DFT results

When barium calcium bromide (Ba2CaBr6) (Immm, No. 71) is calculated with DFT (r2SCAN), the calculated density is 4.11 g/cc, the energy above the lowest-energy combination of other phases is 48 meV per atom and the cohesive energy per atom is 3.99 eV per atom.
When B2 AlIr (Pm-3m) is calculated with DFT (LDA), the formation energy per atom is -0.9 eV per atom. Measurements on it find a formation enthalpy of -185.5 kJ/mol (powder, direct synthesis calorimetry).
We ran r2SCAN+rVV10 on the Ba-Pd compound BaPd (Cmcm, No. 63) and found that its calculated density is 6.80 g/cc, its energy above the lowest-energy combination of other phases is -5 meV per atom, its cohesive energy per atom is 3.90 eV per atom and its DOS at the Fermi level is 0.15 per eV per atom.
When SrZnSbF (P4/nmm, No. 129) is calculated with DFT-PBEsol, the volume is 21 Å³ per atom.